| formula | space group | system | method | volume [Å³/atom] | lab value |
|---|---|---|---|---|---|
| K2Sm2NpSe6 | C2/m, monoclinic | - | r2SCAN+rVV10 | 31.9 | - |
| Hf3ZrFe8 | R3m | - | DFT-PBEsol | 13.6 | - |
| W3Fe5 | P4/mmm, tetragonal | pressure: 4.5 GPa | DFT (LDA) | 12.0 | - |
| HfMoN2 | P-6, hexagonal | - | DFT-r2SCAN | 11.5 | - |
| L12 NbCo3 | - | - | DFT-r2SCAN | 11.7 | - |
| Nb2Mn3Pd | Ama2 | - | DFT-r2SCAN | 15.3 | - |
| CuTcCl6 | C2/m | - | r2SCAN+rVV10 | 22.6 | - |
| Al2In2PAsSb2 | Amm2, orthorhombic | - | vdW-DF | 30.4 | - |
| CuAgHgGeSe3Te | P1, triclinic | - | DFT-PBEsol | 25.5 | - |
| V2AlC MAX phase | P63/mmc | - | HSE06+D3 | 11.1 | - |
| Ga2Se2Te | I41md | - | MS-PBEl | 30.2 | volume = 28.26 Å³/atom (diffraction) |
| PbSi3Ge4 | R3m | -0.75% biaxial strain in the (0001) plane | PET-MAD-S 1.6 (machine-learned potential) | 23.5 | - |